Task: estimate the r2SCAN+U result for CsF6Ni2 (Imma).
Answer: theoretical density 4.51 g/cm3

Task: estimate the HSE result for BeCa2N6Si3 (P1).
Answer: calculated minimum direct band gap 4.59 eV

Task: estimate the HSE result for strontium zincate (P4/mmm).
Answer: calculated band gap 0.6 eV
In the lab, SrZnO2 (Pnma) shows a band gap of 3.95 eV (nanostructure, optical absorption edge).

Task: estimate the r²SCAN result for molybdenum mononitride (P-6m2) (treated as non-magnetic).
Answer: theoretical density 9.14 g/cm3, E_coh 5.70 eV atom⁻¹ and D(EF) 0.414 per eV per atom
Experiment gives MoN (phase not stated) a density of 9180 kg/m³.